Simulation summary

Measurements on LiCl (Fm-3m) find a highest zone-centre phonon of 201 cm⁻¹ (film, far-infrared transmission). PET-OMAD-S (machine-learned potential) gives rock-salt LiCl (Fm-3m) (remark: without LO-TO splitting) a maximum zone-center phonon frequency (no LO-TO splitting) of 198 cm-1. hybrid DFT (HSE06) predicts that CsCl-type HK (-2.4% biaxial strain in the (001) plane) (remark: without LO-TO splitting) has a maximum zone-center phonon frequency (no LO-TO splitting) of 446 cm-1. SevenNet-l3i5 (machine-learned potential) predicts that Ni12In3Sn (P4/mmm) (remark: without LO-TO splitting) has a maximum zone-center phonon frequency (no LO-TO splitting) of 241 cm-1. DFT (r2SCAN) predicts that Ga4AlSb5 (I-4) (remark: without LO-TO splitting) has a maximum zone-center phonon frequency (no LO-TO splitting) of 305 cm-1. EAM (force field) predicts that Mo2PtW (No. 123) (remark: without LO-TO splitting) has a maximum zone-center phonon frequency (no LO-TO splitting) of 188 cm-1. r²SCAN+D3(BJ) predicts that Se6Ti2Zr (No. 164) (-3.6% uniaxial strain along [1-100]) (remark: without LO-TO splitting) has a maximum zone-center phonon frequency (no LO-TO splitting) of 310 cm-1. r²SCAN+U gives CaO8V3 (No. 12) (remark: has imaginary modes; without LO-TO splitting) a maximum zone-center phonon frequency (no LO-TO splitting) of 975 cm-1. PET-OMAD-S (machine-learned potential) predicts that AuPdTa6 (No. 123) (remark: without LO-TO splitting) has a maximum zone-center phonon frequency (no LO-TO splitting) of 183 cm-1. hybrid DFT (HSE06) gives Pt3Y2Zn (No. 166) (on the lattice of Y2ZnNi3) (remark: without LO-TO splitting) a maximum zone-center phonon frequency (no LO-TO splitting) of 328 cm-1. Measurements on HgTe (zinc blende, F-43m) find a highest zone-centre phonon of 116 cm⁻¹ (film, 1.5 K, resonant Raman scattering). rVV10 gives zinc-blende HgTe (remark: without LO-TO splitting) a maximum zone-center phonon frequency (no LO-TO splitting) of 100 cm-1. hybrid DFT (HSE06) predicts that CCoLa2Pt (No. 123) (remark: without LO-TO splitting) has a maximum zone-center phonon frequency (no LO-TO splitting) of 763 cm-1. BEEF-vdW predicts that O3Pb2Zn (No. 71) (remark: without LO-TO splitting) has a maximum zone-center phonon frequency (no LO-TO splitting) of 478 cm-1. r²SCAN+rVV10 predicts that GeH2 (No. 96) (remark: without LO-TO splitting) has a maximum zone-center phonon frequency (no LO-TO splitting) of 1720 cm-1. DFT-PBEsol gives As2CLi2 (No. 139) (remark: without LO-TO splitting) a maximum zone-center phonon frequency (no LO-TO splitting) of 1047 cm-1. r²SCAN+U predicts that gamma-Ti3O5 (C2/c) (remark: has imaginary modes; without LO-TO splitting) has a maximum zone-center phonon frequency (no LO-TO splitting) of 703 cm-1. vdW-DF-cx predicts that HgKN3O6 (No. 146) (remark: without LO-TO splitting) has a maximum zone-center phonon frequency (no LO-TO splitting) of 1297 cm-1. DFT (r2SCAN) gives Cs3PS3 (No. 160) (+0.75% uniaxial strain along [1-100]) (remark: without LO-TO splitting) a maximum zone-center phonon frequency (no LO-TO splitting) of 446 cm-1. DFT-PBEsol gives Br6CsIn2Y (No. 146) (remark: without LO-TO splitting) a maximum zone-center phonon frequency (no LO-TO splitting) of 179 cm-1. DFT (r2SCAN) gives O8SrV2Zr (No. 12) (remark: without LO-TO splitting) a maximum zone-center phonon frequency (no LO-TO splitting) of 971 cm-1. DFT (r2SCAN) gives Al3C3Er (No. 194) (remark: without LO-TO splitting) a maximum zone-center phonon frequency (no LO-TO splitting) of 850 cm-1. DFT-PBEsol predicts that AgNbNi2 (No. 123) (remark: without LO-TO splitting) has a maximum zone-center phonon frequency (no LO-TO splitting) of 240 cm-1. SevenNet-l3i5 (machine-learned potential) gives Ga3Mg2Pd2 (No. 12) (remark: without LO-TO splitting) a maximum zone-center phonon frequency (no LO-TO splitting) of 217 cm-1. DFT-PBEsol gives LaPbO2Br (I4mm) (remark: without LO-TO splitting) a maximum zone-center phonon frequency (no LO-TO splitting) of 421 cm-1. PET-MAD-S 1.6 (machine-learned potential) predicts that Nb2O12Sc5 (No. 12) (remark: without LO-TO splitting) has a maximum zone-center phonon frequency (no LO-TO splitting) of 778 cm-1.